First-principles data

As measured, PbSb2O6 (P-31m) has a band gap of 3.54 eV (powder, UV-vis diffuse reflectance). When lead metaantimonate (space group P-31m, #162) is calculated with HSE, the calculated band gap is 3.34 eV.

We ran r²SCAN on the vanadium gallium nitride V4GaN2 (space group Cmcm, #63) and found that its formation energy from the elements is -0.89 eV per atom.

When the barium antimonide BaSb2 (space group P6/mmm, #191) is calculated with r2SCAN+rVV10, the theoretical density is 5.86 g/cm^3, the energy above the lowest-energy combination of other phases is 119 meV per atom, the E_coh is 3.37 eV per atom and the total DOS at the Fermi energy is 0.58 per eV per atom.

We ran r²SCAN on Co5GaAl4 (space group P4/mmm) and found that its maximum local spin magnetic moment μ_spin within a sphere is 0.69 Bohr magnetons.